Simulation summary

At the r2SCAN level, Cu2 In1 O4 Sc1 (P$\bar{3}$m1, #164) (at T = 300 K) shows a lattice thermal conductivity of 23 W/(m K), an isotopically pure lattice thermal conductivity of 24 W/(m K), a lattice thermal conductivity in 100 nm grains of 11 W/(m K), a lattice thermal diffusivity of 9.2 mm²/s, an isochoric heat capacity of 2.50 MJ/(m³ K) and a heat capacity weighted anharmonic linewidth percent of frequency of 1.2. According to r2SCAN+rVV10 with HSE06 band edges, a fcc Ag(100) contact to hexagonal LaSeF(10$\bar{1}$0) (remark: this method failed a lab check: a barrier's change between two metals on one substrate) has an electron barrier of 0.855 eV and a hole barrier of 1.59 eV. At the r2SCAN+rVV10 with HSE06 band edges level, tetragonal Si$_{3}$Ge(112) [diamond structure (110)]/cubic LaAlO$_{3}$(110) shows a valence offset (film less substrate) of 4.69 eV and a conduction offset (film less substrate) of 0.642 eV. According to r2SCAN+U, LiMoO2 (R-3m) (at 300 K) has a median free path (heat carriers) of 7.2 nm, a median speed (heat carriers) of 3.4 km/s and a median lifetime (heat carriers) of 2.0 ps. According to r2SCAN+rVV10 with HSE06 band edges, cubic SrTiO$_{3}$(110)/cubic PbTe(110), fit 2 has a valence offset (film less substrate) of -2.71 eV and a conduction offset (film less substrate) of 0.237 eV. At the r2SCAN level, C1 In2 N1 Sc6 (P4/mmm, #123) ((2+2) SL) shows a volume of 18 Å³/atom. At the r2SCAN level, orthorhombic MgSiN$_{2}$ shows a shear modulus of 114 GPa, a Young's modulus of 284 GPa, a Poisson ratio of 0.25, a density of 3.15 g/cm³, a hydrostatic bulk modulus of 186 GPa and a universal anisotropy index of 0.23. Experimentally, it has a shear modulus of 113 GPa (powder), a Young's modulus of 281 GPa (ceramic), a Poisson's ratio of 0.246 (powder), a density of 3.12 g/cm³ (X-ray density, X-ray powder diffraction) and a bulk modulus of 184 GPa (powder). At the r2SCAN level, ZrTiGa (P63/mmc) shows a unscreened plasma energy of free electrons of 3.60 eV, a least unscreened plasma energy over polarisations of 3.02 eV, a lowest plasmon of 16.73 eV, a sunlight absorbed by an opaque piece of 45 %, a daylight through a 10 nm film of 22 % and a width of hyperbolic range of 0.00 eV. At the HSE06 level, C$_{20}$H$_{18}$S$_{2}$ (Cmc2$_{1}$, #36) shows a theoretical band gap of 4.2 eV. At the r2SCAN+U+rVV10 level, Cl6 Mn1 Tl3 (P$\bar{1}$, #2) shows a nearest neighbours (Mn–Cl) of 2.42 Å and a nearest neighbours (Tl–Cl) of 2.58 Å. At the r2SCAN+rVV10 level, Ba5 Bi3 (P6$_{3}$/mcm, #193) shows an elastic constant (C11) of 63.6 GPa, an elastic constant (C12) of 18.6 GPa, an elastic constant (C13) of 13.7 GPa, an elastic constant (C33) of 33.4 GPa and an elastic constant (C44) of 11.8 GPa. At the r2SCAN+rVV10 level, C$_{18}$H$_{14}$BrN (P1, #1) shows an electron effective mass of 8.50 m_e. According to r2SCAN, Ba1 Ni2 Rh1 (Pmmn, #59) has a colour CIELAB (L*) of 79, a colour CIELAB (a*) of 1, a colour CIELAB (b*) of 3 and a colour CIELAB (C*) of 3. According to HSE06, BeCu2SnSeS3 (P1) (at 5 GPa) (remark: without LO-TO splitting) has a highest zone-center phonon of 569 cm-1. At the r2SCAN level, Al1 Au5 (Cmmm, #65) shows a unscreened plasma energy of free electrons of 7.37 eV, a least unscreened plasma energy over polarisations of 6.60 eV, a plasmonic quality −ε1/ε2 at 633 nm of 1.1, a sunlight absorbed by an opaque piece of 24 %, a daylight through a 10 nm film of 39 % and a width of hyperbolic range of 0.00 eV. At the r2SCAN level, C$_{2}$H$_{10}$MoN$_{2}$O$_{10}$S$_{2}$ (C2/c, #15) shows a r2SCAN gap without the coupling of 3.15 eV. At the r2SCAN level, Cr1 Er3 S6 (Pnnm, #58) (at T = 300 K) shows a lattice thermal conductivity (a) of 1.3 W/(m K), a lattice thermal conductivity (b) of 1.7 W/(m K) and a lattice thermal conductivity (c) of 4.9 W/(m K). According to r2SCAN, Al5 Ba5 Bi1 (P$\bar{6}$m2, #187) has an interband ε2 (0.5 eV) of 23, an interband ε2 (0.75 eV) of 14, an interband ε2 (1 eV) of 26, an interband ε2 (1.25 eV) of 27, an interband ε2 (1.5 eV) of 29 and an interband ε2 (2 eV) of 17. According to r2SCAN+rVV10, Fm-3m Al(111) on P63/mmc GaSe(0001) (remark: this method failed a lab check: work of separation) has a work of separation of 0.310 J/m². At the r2SCAN level, F4 Rb1 Rh1 (C2/c, #15) shows a nearest neighbours (Rh–F) of 1.97 Å and a nearest neighbours (Rb–F) of 2.76 Å. At the r2SCAN level, Cu2 Mg1 Nd2 (P4/mbm, #127) shows a formation energy of -0.2 eV/atom. According to r2SCAN, Y2GaGe (P21/m) has an electrons per atom (filled shells, Ge 4s) of 1.3, a band centre from the Fermi level (filled shells, Ge 4s) of -8.68 eV, an electrons per atom (filled shells, Ge 4p) of 3.0 and a band centre from the Fermi level (filled shells, Ge 4p) of -2.57 eV. At the r2SCAN with HSE06 band edges level, a nitrogen-for-oxygen substitution in Ag1 Bi1 Cr2 O8 (I$\bar{4}$, #82) (Wyckoff 8g, x = 0.13, y = 0.74, z = 0.83, equilibrium with the decomposition phases) (remark: By its imaginary polar vibration the perfect crystal would distort at 0 K, and these numbers are for the undistorted form) shows a formation energy with Fermi level at valence band top (charge +3) of 0.43 eV, a formation energy with Fermi level at valence band top (charge +2) of 1.37 eV, a formation energy with Fermi level at valence band top (charge 0) of 4.71 eV and a formation energy with Fermi level at valence band top (charge -1) of 5.70 eV. At the r2SCAN level, Ni2 Ta3 Zr1 (Fmm2, #42) shows an elastic constant (C11) of 325 GPa, an elastic constant (C12) of 134 GPa, an elastic constant (C13) of 133 GPa, an elastic constant (C22) of 274 GPa, an elastic constant (C23) of 210 GPa and an elastic constant (C33) of 255 GPa. At the r2SCAN level, Al2 C1 O1 (R$\bar{3}$m, #166) shows a volume of 10 Å³/atom. According to PBEsol, C1 Hf3 N2 (I4/mmm, #139) has an elastic constant C33 of 594.3 GPa, an elastic constant C44 of 168.6 GPa, a Poisson's ratio (Hill average) of 0.215, a longitudinal speed of sound in a polycrystal of 6.284 km/s, a transverse speed of sound in a polycrystal of 3.787 km/s and an elastic Debye temperature of 550.3 K. At the r2SCAN level, Ho4Ni2InGe4 (C2/m) shows a shear modulus of 63.0 GPa, a Young's modulus of 156 GPa, a Poisson ratio of 0.24, a density of 9.20 g/cm³, a hydrostatic bulk modulus of 98.6 GPa and a universal anisotropy index of 0.26. At the PBEsol level, Mg3Sc4Cu (P4/mmm) shows a volume of 21 Å³/atom. At the r2SCAN+rVV10 level, Cl3 Cs1 Hg1 (P3$_{2}$, #145) shows a distance to the next valence band of 0.00 eV. At the r2SCAN level, MgRhGa (I4mm) shows a permittivity at 633 nm (ε1) of 0.95 and a permittivity at 633 nm (ε2) of 13. At the r2SCAN+rVV10 level, C$_{26}$H$_{22}$N$_{4}$O$_{4}$ (P$\bar{1}$, #2) shows a formation energy of -0.1 eV/atom. According to PBEsol, Ag4 Ga1 Y1 (Cmmm, #65) has a density of states within about 0.2 eV of the Fermi level of 0.466 states/eV per atom, a shear modulus (Hill average) of 38.46 GPa, a Young's modulus (Hill average) of 102.5 GPa, a Poisson's ratio (Hill average) of 0.332, a longitudinal speed of sound in a polycrystal of 4.213 km/s and a transverse speed of sound in a polycrystal of 2.113 km/s.